DFT results

Compound	Symmetry	System	Method	Remark	Result	experimental value
TiFeGe2	Pbam	-	r2SCAN meta-GGA	-	E above hull 31 meV/atom; atomisation energy per atom 4.63 eV atom⁻¹; N(EF) 0.50 per eV per atom; Sommerfeld constant without mass enhancement 4.72 mJ/(mol K²); volumetric mass density 7.18 g/cm3	-
amorphous Zr0.67La0.25Ta0.08O1.92	-	-	r2SCAN+rVV10	a learned potential made the glass	vibrational entropy at 300 K 2.47 k_B per atom; zero-point energy per atom 64.3 meV/atom	-
ZrCo4Ag	F-43m	-	r2SCAN meta-GGA	-	E above hull 80 meV/atom; atomisation energy per atom 4.66 eV atom⁻¹; N(EF) 1.01 per eV per atom; Sommerfeld constant without mass enhancement 14.28 mJ/(mol K²); volumetric mass density 8.95 g/cm3	-
Sc3AuGa5	P-62m	-	r2SCAN meta-GGA	-	E above hull 7 meV/atom; atomisation energy per atom 3.99 eV atom⁻¹; N(EF) 0.33 per eV per atom; Sommerfeld constant without mass enhancement 7.02 mJ/(mol K²); volumetric mass density 7.08 g/cm3; ΔHf (incl. SOC) -0.700 eV atom⁻¹	-
Mg6Rh2Cu	P42/mnm	-	r2SCAN meta-GGA	-	E above hull 45 meV/atom; atomisation energy per atom 3.07 eV atom⁻¹; N(EF) 0.41 per eV per atom; Sommerfeld constant without mass enhancement 8.64 mJ/(mol K²); volumetric mass density 4.57 g/cm3	-
NbTa2Mo	Fm-3m	-	PBEsol+DMFT	-	Sommerfeld coefficient 10.876 mJ/(mol K²)	-
Ti2Co4CuRh	P4/mmm	at 10 GPa	PBEsol+DMFT	doubtful: the k-mesh, or the interpolation on it, may be too coarse	Sommerfeld coefficient 29.960 mJ/(mol K²)	-
Ga2BP3	P3m1	-	PET-OMAD-S (machine-learned potential)	-	S at 298.15 K 131.76 J/(mol K)	-
Hf3Ru2Au	P4/mmm	-	r2SCAN meta-GGA	-	E above hull 65 meV/atom; atomisation energy per atom 6.56 eV atom⁻¹; N(EF) 0.41 per eV per atom; Sommerfeld constant without mass enhancement 5.88 mJ/(mol K²); volumetric mass density 14.57 g/cm3; ΔHf (incl. SOC) -0.722 eV atom⁻¹	-
distorted infinite-layer CaFeO2	-	-	r2SCAN+U	-	mean atomic volume Vat (T = 300 K) 12.96 A^3/atom; density at 300 K 4.10 g/cm3; static bulk modulus B0 98 GPa; 0 K bulk modulus 97 GPa; 300 K bulk modulus 96 GPa; Cp(300 K) 83.6 J/(mol K)	CaFeO2 (P4/mmm): volume 12.69 Å³/atom (diffraction)
La4MgRu2	P1	-	r2SCAN meta-GGA	-	E above hull 99 meV/atom; atomisation energy per atom 4.48 eV atom⁻¹; N(EF) 0.69 per eV per atom; Sommerfeld constant without mass enhancement 11.34 mJ/(mol K²); volumetric mass density 6.22 g/cm3	-
CuCo2(AsO4)2	P-1	-	r2SCAN+U	-	isochoric heat capacity CV at T = 50 K 39 J/(mol K); isochoric heat capacity CV at T = 100 K 105 J/(mol K); isochoric heat capacity CV at T = 200 K 190 J/(mol K); isochoric heat capacity CV at T = 298 K 238 J/(mol K); isochoric heat capacity CV at T = 600 K 295 J/(mol K); isochoric heat capacity CV at T = 1000 K 313 J/(mol K)	-
Y8Ge3Se4S	R-3m	-	r2SCAN meta-GGA	-	E above hull 4 meV/atom; atomisation energy per atom 5.40 eV atom⁻¹; N(EF) 0.22 per eV per atom; Sommerfeld constant without mass enhancement 8.5 mJ/(mol K²); volumetric mass density 5.42 g/cm3	-
Cr6RuRh5	Immm	-	r2SCAN meta-GGA	-	atomisation energy per atom 4.63 eV atom⁻¹; N(EF) 1.05 per eV per atom; Sommerfeld constant without mass enhancement 29.8 mJ/(mol K²); volumetric mass density 9.46 g/cm3	-
TiV4Cr	P4/mmm	-	r2SCAN meta-GGA	-	E above hull 35 meV/atom; atomisation energy per atom 4.45 eV atom⁻¹; N(EF) 0.99 per eV per atom; Sommerfeld constant without mass enhancement 14.04 mJ/(mol K²); volumetric mass density 5.96 g/cm3	-
Sr3Sn13	Amm2	-	r2SCAN meta-GGA	-	E above hull 116 meV/atom; atomisation energy per atom 3.21 eV atom⁻¹; N(EF) 0.44 per eV per atom; Sommerfeld constant without mass enhancement 16.6 mJ/(mol K²); volumetric mass density 6.33 g/cm3; ΔHf (incl. SOC) -0.223 eV atom⁻¹	-
Pd6BiSb2	P-62m	-	r2SCAN meta-GGA	-	E above hull 92 meV/atom; atomisation energy per atom 3.88 eV atom⁻¹; N(EF) 0.61 per eV per atom; Sommerfeld constant without mass enhancement 12.87 mJ/(mol K²); volumetric mass density 11.27 g/cm3; ΔHf (incl. SOC) -0.299 eV atom⁻¹	-
amorphous boron-carbon-nitrogen-hydrogen (46 at.% B, 15 at.% C, 10 at.% N and 29 at.% H, density 2.484 g/cm³)	-	-	r2SCAN+rVV10	a learned potential made the glass; the glass is under strong stress	vibrational entropy at 300 K 0.583 k_B per atom; zero-point energy per atom 193 meV/atom	-
Co3Al4	R-3m	(0001) face, thickness t = 6.4 Å	PBEsol+DMFT	doubtful: the k-mesh, or the interpolation on it, may be too coarse	Sommerfeld coefficient 13.440 mJ/(mol K²)	-
Sr5InSi2	I4/mcm	-	r2SCAN meta-GGA	-	E above hull 0.0 meV/atom; atomisation energy per atom 3.09 eV atom⁻¹; N(EF) 0.37 per eV per atom; Sommerfeld constant without mass enhancement 6.88 mJ/(mol K²); volumetric mass density 3.62 g/cm3	-
LaFe2Si	R-3m	(11-20) surface, 8.1 Å film	PBEsol+DMFT	-	Sommerfeld coefficient 70.72 mJ/(mol K²)	-
Sc2Ti2CdSb	I4mm	-	PBEsol+DMFT	-	Sommerfeld coefficient 33.918 mJ/(mol K²)	-
RhSn3	Cmce	-	r2SCAN meta-GGA	-	E above hull 37 meV/atom; atomisation energy per atom 4.07 eV atom⁻¹; N(EF) 0.29 per eV per atom; Sommerfeld constant without mass enhancement 2.76 mJ/(mol K²); volumetric mass density 8.71 g/cm3; ΔHf (incl. SOC) -0.263 eV atom⁻¹	-
ScGa	Pm-3m	-	r2SCAN meta-GGA	-	E above hull 52 meV/atom; atomisation energy per atom 4.07 eV atom⁻¹; N(EF) 0.39 per eV per atom; Sommerfeld constant without mass enhancement 1.86 mJ/(mol K²); volumetric mass density 5.11 g/cm3	-
Sc4Cu2GaAl	R-3m	-	r2SCAN meta-GGA	-	E above hull 28 meV/atom; atomisation energy per atom 4.22 eV atom⁻¹; N(EF) 0.59 per eV per atom; Sommerfeld constant without mass enhancement 11.12 mJ/(mol K²); volumetric mass density 4.61 g/cm3	-
LaCu7O12	Im-3	-	r2SCAN meta-GGA	-	mean atomic volume Vat (T = 300 K) 9.81 A^3/atom; density at 300 K 6.57 g/cm3; static bulk modulus B0 202 GPa; 0 K bulk modulus 195 GPa; 300 K bulk modulus 192 GPa; Cp(300 K) 388 J/(mol K)	-
B20 RuGe	P213	-	r2SCAN meta-GGA	-	phonon entropy Sph(50 K) 3.8 J/(mol K); phonon entropy Sph(100 K) 16.4 J/(mol K); phonon entropy Sph(200 K) 41.2 J/(mol K); phonon entropy Sph(298 K) 58.8 J/(mol K); phonon entropy Sph(600 K) 92.4 J/(mol K); phonon entropy Sph(1000 K) 117.4 J/(mol K)	-
LaNi2Zn2	I4/mmm	-	r2SCAN meta-GGA	-	E above hull 64 meV/atom; atomisation energy per atom 3.55 eV atom⁻¹; N(EF) 0.55 per eV per atom; Sommerfeld constant without mass enhancement 6.45 mJ/(mol K²); volumetric mass density 7.59 g/cm3	-
CaLaPd10	Pmmm	-	r2SCAN meta-GGA	-	E above hull 3 meV/atom; atomisation energy per atom 4.40 eV atom⁻¹; N(EF) 0.97 per eV per atom; Sommerfeld constant without mass enhancement 27.5 mJ/(mol K²); volumetric mass density 9.47 g/cm3	-
CaPt2Al3	C2/m	-	r2SCAN meta-GGA	-	E above hull 37 meV/atom; atomisation energy per atom 5.04 eV atom⁻¹; N(EF) 0.34 per eV per atom; Sommerfeld constant without mass enhancement 4.80 mJ/(mol K²); volumetric mass density 7.76 g/cm3; ΔHf (incl. SOC) -0.984 eV atom⁻¹	-
Pr5Co2B6	R-3m	-	r2SCAN meta-GGA	-	E above hull 16 meV/atom; N(EF) 0.28 per eV per atom; Sommerfeld constant without mass enhancement 8.5 mJ/(mol K²); volumetric mass density 6.79 g/cm3	-
Sc3CoPd	Fmmm	-	r2SCAN meta-GGA	-	E above hull 95 meV/atom; atomisation energy per atom 4.60 eV atom⁻¹; N(EF) 0.45 per eV per atom; Sommerfeld constant without mass enhancement 5.35 mJ/(mol K²); volumetric mass density 5.41 g/cm3	-